DFT results

## C9H9ClO3 [P21]
r2SCAN+rVV10 results
electron mass (along b): 4.2 m_e
electron mass (at 10° from the normal to the bc plane): 23 m_e
electron mass (at 10° from c): 43 m_e

## tetragonal La2Pd4Ga3Sn [P-4m2, #115]
DFT (r2SCAN) results
states at Fermi level with spin-orbit coupling: 0.57 per eV per atom

## GdNiO2 [C2/m]
hybrid DFT (HSE06) results
theoretical least direct gap: 3.03 eV

## Ce3Ag4Sn4 [Immm]
DFT (r2SCAN) results
volume: 24.8 Å³/atom

## Mg2IrAg [F-43m]
DFT (r2SCAN) results
energy of formation: -0.09 eV/atom

## trigonal In7Ga2 [P-31m, #162]
DFT (r2SCAN) results
width of hyperbolic range: 0.00 eV
mean interband ε2 from 800 to 2500 nm: 32

## orthorhombic Y2ZnB2 [Cmmm, #65]
DFT (r2SCAN) results
magnetisation: 0.075 T
spin polarisation at Fermi level: 2 %

## orthorhombic Ca3InSb2N [Immm, #71]
r2SCAN+rVV10 results
theoretical band gap: 0.00 eV

## orthorhombic LaY4P5 [Immm, #71], (001)-oriented surface, 10.0 Å film
optB88-vdW results
theoretical band gap: 0.00 eV

## monoclinic Ba2CoTeO6 [C2/m, #12]
r2SCAN+U results
mean electron mass: 0.47 m_e

## Na2LiGaAs2 [Cmce]
DFT (r2SCAN) results
volume: 20.5 Å³/atom
experiment: volume 20.82 Å³/atom (diffraction)

## orthorhombic ZrSn2Se4 [Pbam, #55]
hybrid DFT (HSE06) results
theoretical band gap: 1.01 eV

## monoclinic Zn3Te2Se [Cc, #9]
r2SCAN + spin-orbit coupling results
undoped conductivity over relaxation time (900 K): 0.00027 ×10¹⁸ per Ω m s

## trigonal CaO2H2(0001)/orthorhombic MgB7(001) junction
r2SCAN+rVV10 results
work of separation: 0.696 J/m²
shortest distance across: 2.06 Å
interface dipole: -3.19 eV

## tetragonal ScNiAl5 [P4/mmm, #123]
DFT (r2SCAN) results
mean Bader charge (Sc): 1.29 e
mean Bader charge (Ni): -3.66 e
mean Bader charge (Al): 0.48 e

## monoclinic C10H8Dy2N4O14S [C2/c, #15], V_O center, site 8f at 0.24 0.4 0.68
r2SCAN+rVV10 with HSE06 band edges results
remark: further charges may be stable; 4f levels left out
transition level above valence band (+2/0): 1.75 eV
transition level below conduction band (+2/0): 2.77 eV

## monoclinic Y2Cu2Sn [P2/m, #10]
DFT (PBEsol) results
density of states within about 0.4 eV of the Fermi level: 0.664 states/eV per atom

## tetragonal CsSrP [P4/nmm, #129], on the lattice of CsCaP
hybrid DFT (HSE06) results
bulk modulus: 30 GPa

## trigonal Ge2Sb2S5 [P-3m1, #164], hole transport
r2SCAN + spin-orbit coupling results
remark: The undoped crystal's own electrons and holes change the coefficient by 10 μV/K or more up to 10²⁰ per cm³ at 300 K, up to 10²⁰ at 600 K and up to 10²¹ at 900 K, and the second set's often at heavier doping and lower temperature too. Those values, of which some even have their sign reversed, hang on the overlap, and on giving electrons and holes the same relaxation time. r2SCAN can close a real gap. HSE06 gives these bands a gap of 0.07 eV
Seebeck coefficient at 600 K (doping 1e+18 per cm³): -45 μV/K
Seebeck coefficient at 600 K (doping 1e+19 per cm³): -44 μV/K
Seebeck coefficient at 600 K (doping 1e+20 per cm³): -24 μV/K
Seebeck coefficient at 600 K (doping 1e+21 per cm³): 39 μV/K

## Sc10Mg5B12F3 [P31m]
DFT (r2SCAN) results
shear modulus: 59 GPa
Young's modulus: 141 GPa

## Ta2MoGa [P4/mmm]
DFT (PBEsol) results
remark: doubtful
mean Fermi velocity: 3.818 10⁵ m/s

## triclinic Tl2ReTcS4 [P1, #1]
r2SCAN+rVV10 results
density: 7.27 g/cm³
energy above competing phases: 9 meV/atom
cohesive energy: 4.56 eV/atom

## orthorhombic TiRh5 [Cmmm, #65], -1% uniaxial strain along [001]
PET-MAD-S 1.6 (machine-learned potential) results
lowest optical phonon at the zone centre (negative if imaginary): 126.4 cm⁻¹

## rhombohedral BaCo12B6 [R-3m, #166]
DFT (r2SCAN) results
net moment: 0.54 μB/atom

## Sr2AlO3F [P4/nmm], at 600 K
DFT (r2SCAN) results
lattice thermal conductivity: 3.5 W/(m K)
isotopically pure lattice thermal conductivity: 3.5 W/(m K)
lattice thermal conductivity in 100 nm grains: 3.1 W/(m K)
lattice thermal diffusivity: 1.2 mm²/s
isochoric heat capacity: 2.97 MJ/(m³ K)
heat capacity weighted anharmonic linewidth percent of frequency: 5.6

## tetragonal PbTiO3 [P4mm, #99], (100)-oriented surface, terminated by TiO2 over PbO, from the bulk band edges
hybrid DFT (HSE06) results
surface ionization energy: 5.80 eV
experiment: PbTiO3 (P4mm): surface ionisation energy 6.9 eV (valence band maximum relative to vacuum)

## triclinic (H3O)BF4 [P-1, #2]
r2SCAN+rVV10 results
mean phonon frequency (H): 1668 cm-1
mean phonon frequency (B): 902 cm-1
mean phonon frequency (O): 477 cm-1
mean phonon frequency (F): 355 cm-1

## tetragonal Mo4Zn5 [I4/mmm, #139]
DFT (r2SCAN) results
states at the Fermi level: 0.26 per eV per atom

## Yb2ScInO [P4/mmm]
hybrid DFT (HSE06) results
volume: 21.1 Å³/atom

## monoclinic Ca3Al2As4 [C2/c, #15], at 600 K
DFT (r2SCAN) results
cubic forces at classical thermal displacements percent of harmonic: 26
four phonon percent of heat carrying phonons scattering: 26
tunnelling percent of conductivity: 28

## trigonal SnV2S5Te [P3m1, #156], on the lattice of SnMo2S5Te
PBEsol+DMFT results
largest lasting moment of a d shell in the paramagnet: 0.641 μB
largest instantaneous moment of a d shell: 1.907 μB
mass enhancement of the quasiparticles: 1.608

## rhombohedral Sr3CaPtO6 [R-3c, #167], mobile electrons
r2SCAN + spin-orbit coupling results
Seebeck coefficient at 900 K (doping 1e+18 per cm³): -854 μV/K
Seebeck coefficient at 900 K (doping 1e+19 per cm³): -656 μV/K
Seebeck coefficient at 900 K (doping 1e+20 per cm³): -457 μV/K
Seebeck coefficient at 900 K (doping 1e+21 per cm³): -257 μV/K